Nb2Co2GaSb (I-42d, no. 122), at T = 600 K by r2SCAN → median mean free path (MFP) of heat-conducting phonons 25 nm, median group velocity of heat-carrying phonons 3.1 km/s, median τ_ph (heat carriers) 7.2 ps
B35 iron germanide by r2SCAN → shear elastic modulus 65.0 GPa, elastic modulus (E) 165 GPa, Poisson ratio 0.26, density ρ 7.27 g/cm3, bulk modulus −V(∂P/∂V) 116 GPa, universal elastic anisotropy index 0.45 [lab value: bulk modulus 135 GPa (hexagonal kagome parent cell, single crystal, high-pressure single-crystal XRD)]
chalcopyrite MgSnAs2 by HSEsol → magnetic moment per atom 0.00 μB/atom
Rb2HgSe2 (C2/m, no. 12), keeping the Cs2HgSe2 lattice by optPBE-vdW (remark: doubtful: a control may not isolate what it is meant to, or may not be quite as described) → hole effective mass (harmonic mean over directions) 1.215 m_e